Calculated properties

Experiment gives unstrained TiB2 (P6/mmm) a resistivity of 9 μΩ cm (298 K, probably sintered sample) and a resistivity of 6.5 μΩ cm (single crystal, along c, 293 K). r²SCAN predicts that AlB2-type titanium diboride (space group #191) (biaxial ε$_{∥}$ = +2%, (0001) plane) has a lowest optical phonon at the zone centre (negative if imaginary) of 502.6 cm⁻¹, a resistivity from phonons at 300 K (in the basal plane) of 7.509 μΩ cm, a resistivity from phonons at 300 K (along c) of 8.782 μΩ cm, an electron-phonon coupling constant λ of 0.111 and an electrons' mean free path at 300 K of 37.41 nm.
PBEsol gives Cs$_{4}$HF$_{3}$ (space group #221) a volume of 27.0 Å³ per atom.
r²SCAN predicts that zinc-blende Sn$_{0.5}$Ge$_{0.5}$ (biaxial ε$_{∥}$ = -3%, (001) plane) has a density of states within about 0.2 eV of the Fermi level of 0.015 states/eV per atom, an energy relative to the unstrained cell of 17.08 meV/atom and a mean in-plane stress, positive in tension of -3.223 GPa.
r²SCAN predicts that NpZrCN (space group #129) has a bulk modulus of 184 GPa.
r²SCAN gives Ba$_{3}$Au (space group #71) a density of 4.61 g/cm³, a cohesive energy of 2.81 eV/atom and a states at Fermi level of 0.912 per eV per atom.
r²SCAN predicts that ordered Ge$_{0.5}$Si$_{2.5}$P$_{2}$ (space group #12) (temperature: 300) has a share of the heat-carrying phonons' scattering that is by four-phonon collisions at 300 K by the Boltzmann equation in r2SCAN of 5 % and a free path beyond which half of the heat is carried at 300 K by the Boltzmann equation in r2SCAN of 391.2 nm.
r²SCAN+rVV10 predicts that Cs$_{3}$SbBr$_{6}$ (space group #148) has a net magnetic moment of 0.00 μB per atom.
r²SCAN+U+rVV10 predicts that AlMoO$_{3}$ (space group #148) has a density of 5.63 g/cm³.
Experimentally, SiO2 (P3121) has a volume of 12.55 Å³/atom (diffraction). LDA predicts that alpha-quartz silicon(IV) oxide has a volume of 12.2 Å³ per atom.
r²SCAN+rVV10 predicts that Ba$_{2}$PdUO$_{6}$ (space group #12) has a density of 7.48 g/cm³ and a cohesive energy of 6.02 eV/atom.
r²SCAN+rVV10 predicts that TlYAgTe$_{4}$ (space group #129) has a formation energy of -0.73 eV per atom.
Experiment gives CsSrI3 (Cmcm) a density of 4.25 g/cm³ (single crystal, Eu-doped). HSE06 gives cesium strontium iodide (space group #148) a calculated least direct gap of 5.09 eV and a density of 3.56 g/cm³.
r²SCAN gives Ca$_{4}$MgSi$_{2}$N$_{6}$ (space group #70) a formation energy of -1.33 eV per atom.
r²SCAN gives TiTaAl$_{6}$ (space group #123) a density of 5.18 g/cm³, an energy above competing phases of 2 meV/atom, a cohesive energy of 4.68 eV/atom and a states at Fermi level of 0.25 per eV per atom.
Experiment gives TlInS2 (R-3m) a = 3.83, c = 22.23 Å (α-NaFeO2 type, 298 K). PBEsol gives thallium indium sulfide-II a lattice constant a of 3.845 Å, a lattice constant c of 21.97 Å, a density of 6.790 g/cm³, a mean distance to the nearest neighbour of 2.769 Å and a shortest distance from In to another atom of 2.645 Å.
r²SCAN gives MnIr$_{3}$Ga$_{2}$ (space group #123) a density of 15.33 g/cm³, an energy above competing phases of 21 meV/atom, a cohesive energy of 5.52 eV/atom and a states at Fermi level of 0.21 per eV per atom.